{"formula": "MgSc2O", "sg": "P6_3/mmc", "xc": "r2SCAN+rVV10", "shear modulus G [GPa]": 47, "E-modulus [GPa]": 118}
{"formula": "TaHfN", "sg": "P4/nmm", "xc": "DFT-r2SCAN", "shear modulus G [GPa]": 123, "E-modulus [GPa]": 314, "Poisson's coefficient ν": 0.28, "crystal density [g/cm3]": 14.7, "bulk modulus −V(∂P/∂V) [GPa]": 233, "universal elastic anisotropy index": 0.14}
{"formula": "NdYbSe3", "sg": "Cmcm", "xc": "r2SCAN+rVV10", "shear modulus G [GPa]": 26.8, "E-modulus [GPa]": 70.8, "Poisson's coefficient ν": 0.32, "crystal density [g/cm3]": 7.05, "bulk modulus −V(∂P/∂V) [GPa]": 65.5, "universal elastic anisotropy index": 0.53}
{"formula": "SnGa4O8", "sg": "C2/m", "xc": "DFT-r2SCAN", "shear modulus G [GPa]": 73, "E-modulus [GPa]": 190}
{"formula": "GaSr", "sg": "P-1", "xc": "DFT-r2SCAN", "shear modulus G [GPa]": 19.2, "E-modulus [GPa]": 48.2, "Poisson's coefficient ν": 0.26, "crystal density [g/cm3]": 4.44, "bulk modulus −V(∂P/∂V) [GPa]": 32.7, "universal elastic anisotropy index": 1.5}
{"formula": "Pt9Mg2Ge", "sg": "P4/mmm", "xc": "DFT-r2SCAN", "shear modulus G [GPa]": 78.1, "E-modulus [GPa]": 209, "Poisson's coefficient ν": 0.34, "crystal density [g/cm3]": 17.1, "bulk modulus −V(∂P/∂V) [GPa]": 214, "universal elastic anisotropy index": 0.41}
{"formula": "Sc2Te3", "sg": "C2/c", "observed": "Sc2Te3 (Sc2Te3 type, rhombohedral, R-3m): density = 5.26 g/cm³ (298 K)", "xc": "r2SCAN+rVV10", "shear modulus G [GPa]": 30.0, "E-modulus [GPa]": 73.4, "Poisson's coefficient ν": 0.22, "crystal density [g/cm3]": 5.28, "bulk modulus −V(∂P/∂V) [GPa]": 43.9, "universal elastic anisotropy index": 0.39}
{"formula": "double perovskite TiZnGd2O6", "xc": "DFT-r2SCAN", "shear modulus G [GPa]": 77, "E-modulus [GPa]": 202}
{"formula": "AlGa2Mn5", "sg": "I4/mmm", "xc": "DFT-r2SCAN", "shear modulus G [GPa]": 62}
{"formula": "RaAs8", "sg": "P-1", "xc": "DFT-r2SCAN", "shear modulus G [GPa]": 18, "E-modulus [GPa]": 46}
{"formula": "TlSeS2", "sg": "P1", "xc": "r2SCAN+rVV10", "shear modulus G [GPa]": 5, "E-modulus [GPa]": 14}
{"formula": "Sn3FeSr", "sg": "I4mm", "xc": "DFT-r2SCAN", "shear modulus G [GPa]": 18.8, "E-modulus [GPa]": 50.0, "Poisson's coefficient ν": 0.33, "crystal density [g/cm3]": 6.42, "bulk modulus −V(∂P/∂V) [GPa]": 49.5, "universal elastic anisotropy index": 0.15}
{"formula": "Y3Se2", "sg": "R-3m", "xc": "r2SCAN+rVV10", "shear modulus G [GPa]": 37.8, "E-modulus [GPa]": 95.8, "Poisson's coefficient ν": 0.27, "crystal density [g/cm3]": 5.37, "bulk modulus −V(∂P/∂V) [GPa]": 68.9, "universal elastic anisotropy index": 1.2}
{"formula": "In4Au2Ca3", "sg": "C2/m", "xc": "DFT-r2SCAN", "shear modulus G [GPa]": 26.3, "E-modulus [GPa]": 67.5, "Poisson's coefficient ν": 0.28, "crystal density [g/cm3]": 7.11, "bulk modulus −V(∂P/∂V) [GPa]": 47.5, "universal elastic anisotropy index": 0.63}
{"formula": "PdIrRhFe", "sg": "P4mm", "xc": "DFT-r2SCAN", "shear modulus G [GPa]": 111, "E-modulus [GPa]": 288, "Poisson's coefficient ν": 0.29, "crystal density [g/cm3]": 13.7, "bulk modulus −V(∂P/∂V) [GPa]": 233, "universal elastic anisotropy index": 0.39}
{"formula": "MnRh2Zn6", "sg": "C2/m", "xc": "DFT-r2SCAN", "shear modulus G [GPa]": 49.8, "E-modulus [GPa]": 133, "Poisson's coefficient ν": 0.33, "crystal density [g/cm3]": 8.76, "bulk modulus −V(∂P/∂V) [GPa]": 131, "universal elastic anisotropy index": 1.9}
{"formula": "trirutile-type Ta2MgO6", "observed": "bulk modulus = 205.8 GPa (powder, high-pressure synchrotron X-ray diffraction)", "xc": "DFT-r2SCAN", "shear modulus G [GPa]": 102, "E-modulus [GPa]": 259, "Poisson's coefficient ν": 0.28, "crystal density [g/cm3]": 7.81, "bulk modulus −V(∂P/∂V) [GPa]": 193, "universal elastic anisotropy index": 1.2}
{"formula": "Ti5P3", "sg": "P6_3/mcm", "xc": "DFT-r2SCAN", "shear modulus G [GPa]": 62}
{"formula": "CaC4O4", "sg": "I4_1/amd", "xc": "r2SCAN+rVV10", "shear modulus G [GPa]": 19, "E-modulus [GPa]": 52}
{"formula": "Ba2Zn2O2TeSe", "sg": "P3m1", "xc": "DFT-r2SCAN", "shear modulus G [GPa]": 24.3, "E-modulus [GPa]": 63.0, "Poisson's coefficient ν": 0.29, "crystal density [g/cm3]": 5.47, "bulk modulus −V(∂P/∂V) [GPa]": 50.4, "universal elastic anisotropy index": 0.09}
{"formula": "LaSbO4", "sg": "P21/c", "xc": "DFT-r2SCAN", "shear modulus G [GPa]": 58.6, "E-modulus [GPa]": 155, "Poisson's coefficient ν": 0.33, "crystal density [g/cm3]": 6.53, "bulk modulus −V(∂P/∂V) [GPa]": 145, "universal elastic anisotropy index": 1.5}
{"formula": "Hg2CdO6S", "sg": "P-1", "xc": "r2SCAN+rVV10", "shear modulus G [GPa]": 16, "E-modulus [GPa]": 45}
{"formula": "CuAgZn4", "sg": "P4/mmm", "xc": "DFT-r2SCAN", "shear modulus G [GPa]": 27.9, "E-modulus [GPa]": 77.1, "Poisson's coefficient ν": 0.38, "crystal density [g/cm3]": 8.58, "bulk modulus −V(∂P/∂V) [GPa]": 110, "universal elastic anisotropy index": 40}
{"formula": "SnLa3C", "sg": "Pnma", "xc": "DFT-r2SCAN", "shear modulus G [GPa]": 20, "E-modulus [GPa]": 53}
{"formula": "Ga2AgMg", "sg": "P4/mmm", "xc": "DFT-r2SCAN", "shear modulus G [GPa]": 16.4, "E-modulus [GPa]": 45.7, "Poisson's coefficient ν": 0.39, "crystal density [g/cm3]": 6.46, "bulk modulus −V(∂P/∂V) [GPa]": 69.9, "universal elastic anisotropy index": 3.6}
{"formula": "Pd7Sb", "sg": "Fm-3m", "xc": "DFT-r2SCAN", "shear modulus G [GPa]": 33.8, "E-modulus [GPa]": 95.2, "Poisson's coefficient ν": 0.41, "crystal density [g/cm3]": 11.6, "bulk modulus −V(∂P/∂V) [GPa]": 175, "universal elastic anisotropy index": 3.2}
{"formula": "TiZrGe2Te2", "sg": "P4mm", "xc": "r2SCAN+rVV10", "shear modulus G [GPa]": 40.7, "E-modulus [GPa]": 96.3, "Poisson's coefficient ν": 0.18, "crystal density [g/cm3]": 6.83, "bulk modulus −V(∂P/∂V) [GPa]": 32.3, "universal elastic anisotropy index": 4.1}
{"formula": "SbN2Te2", "sg": "C2/m", "xc": "r2SCAN+rVV10", "shear modulus G [GPa]": 6.3, "E-modulus [GPa]": 16.4, "Poisson's coefficient ν": 0.30, "crystal density [g/cm3]": 4.54, "bulk modulus −V(∂P/∂V) [GPa]": 9.6, "universal elastic anisotropy index": 5.4}
{"formula": "CaNi2O10P2", "sg": "C2/m", "xc": "r2SCAN+U", "shear modulus G [GPa]": 39, "E-modulus [GPa]": 100}
{"formula": "antiperovskite PbSr3O", "xc": "r2SCAN+rVV10", "shear modulus G [GPa]": 40.6, "E-modulus [GPa]": 95.2, "Poisson's coefficient ν": 0.17, "crystal density [g/cm3]": 5.94, "bulk modulus −V(∂P/∂V) [GPa]": 48.7, "universal elastic anisotropy index": 0.02}
{"formula": "BaPtAu", "sg": "P-6m2", "xc": "DFT-r2SCAN", "shear modulus G [GPa]": 20, "E-modulus [GPa]": 55}
{"formula": "Ga2Co5Fe", "sg": "I4/mmm", "xc": "DFT-r2SCAN", "shear modulus G [GPa]": 92, "E-modulus [GPa]": 235}